| formula | space group | case | measured | theory | remark | result |
|---|---|---|---|---|---|---|
| ZrTiO4 | Pmn21 | - | - | rigid-ion Morse (force field) | - | mean atomic volume 19.3 A^3/atom |
| SnPbS₂ | Pmc2₁ | - | SnPbS2 (Pnma): optical gap 1.05 eV | HSE06 with spin-orbit coupling | - | calculated band-gap energy 0.00 eV |
| WHfO₅ | Pm | - | - | HSEsol | - | calculated band-gap energy 1.57 eV |
| Al2NP | R-3m | - | - | r2SCAN | doubtful: it includes the strain energy of another functional's geometry | E_form -0.49 eV atom⁻¹ |
| TiCu₂Tl₂S₄ | P4₂/mcm | - | - | r2SCAN | - | E_form -0.83 eV atom⁻¹ |
| SnMgO₂ | R3m | lattice parameters set to MgZnO₂ values | - | r2SCAN | - | ⟨dNN⟩ 1.935 Å; avg. NN distance at the Sn site (4 neighbors) 2.149 Å |
| Fe₄ErP₂ | P4₂/mnm | - | - | r2SCAN | - | elastic shear modulus 65 GPa; Young's modulus of elasticity 169 GPa |
| IrK₂F₆ | P3̄m1 | - | - | PBE | - | magnetic moment 0.11 μB per atom |
| AlAuTi | P6̄m2 | - | - | r2SCAN | - | calculated band-gap energy 0.00 eV |
| cubic SrF₂ | Fm3̄m | (001) biaxial strain, ε = -2.4% | - | PBE+D3(BJ) | - | E_strained − E_unstrained 8.001 meV/atom; mean biaxial stress (tension positive) -3.310 GPa |
| cubic AlP | - | (001) biaxial strain, ε = +1.2% | unstrained AlP (F-43m): smallest direct gap 3.62 eV (experimental value from Madelung's handbook) | PBE+D3 | - | calculated minimum direct energy gap 3.190 eV |
| TaGe₃ | I4/mmm | - | - | r2SCAN | - | E_form 0.37 eV atom⁻¹ |
| TiZrSr₂O₆ | Amm2 | - | - | HSEsol | - | calculated minimum direct energy gap 3.884 eV |
| NaIO₂F₂ | Cmcm | - | - | PBE | - | bulk modulus B 25 GPa |
| Pt₂PdTa | I4/mmm | - | - | r²SCAN, for its lowest face | - | surface energy 2.11 J m⁻²; workfunction ϕ 5.08 eV |
| InAl₂GaO₆ | R3 | strained +1.5% in shear between [11̄00] and [0001] | - | PBEsol | - | E_strained − E_unstrained 0.629 meV/atom; shearing stress (τ) 1.364 GPa |
| TiWMoNi | F-43m | - | - | PBEsol | - | Debye temperature from elastic constants 358.2 K |
| chalcopyrite MgSiN2 | I-42d | Al substituting for Si, 12.5% Al | - | r2SCAN | - | highest spin magnetic moment among all atomic sites 0.083 μ_B |
| ordered Sc₀.₅Al₀.₅N | P4/mmm | - | - | PET-OMAD-S (machine-learned potential) | - | shear modulus (VRH average) 173.4 GPa; VRH-averaged elastic modulus E 406.4 GPa; max. Γ phonon freq. (computed cell) 624.8 cm⁻¹; E_mix (ref. ScN and AlN, both Fm3̄m) 186.7 meV/atom; ν_VRH 0.172; polycrystalline longitudinal elastic wave velocity vl 10.23 km s⁻¹ |
| InMgCa | Pnma | - | - | PBE | - | elastic shear modulus 17 GPa; Young's modulus of elasticity 43 GPa |
| MnCuCs₂F₆ | I4/mmm | - | - | r²SCAN+rVV10 | the magnetic order is undecided | magnetic moment 0.40 μB per atom |
| MgB₄O₇ | R3̄ | - | - | DD-RSH-CAM | - | calculated Eg^dir − Eg (DD-RSH-CAM) 0.01 eV |
| antifluorite Li₂Se | - | (111) biaxial strain, ε = -2% | - | PBE0 | - | calculated band-gap energy 4.80 eV |
| RbK2Au3As2 | R-3m | - | - | Boltzmann transport with scattering in proportion to the density of states (r²SCAN's bands fitted to HSE06's, with spin-orbit coupling) | - | n-type Seebeck coefficient S (n = 10²⁰ cm⁻³, T = 600 K, scattering rate ∝ DOS) -24 μV K⁻¹; thermoelectric power for 10²⁰ holes/cm³ at 600 K in the DOS scattering model 72 μV K⁻¹ |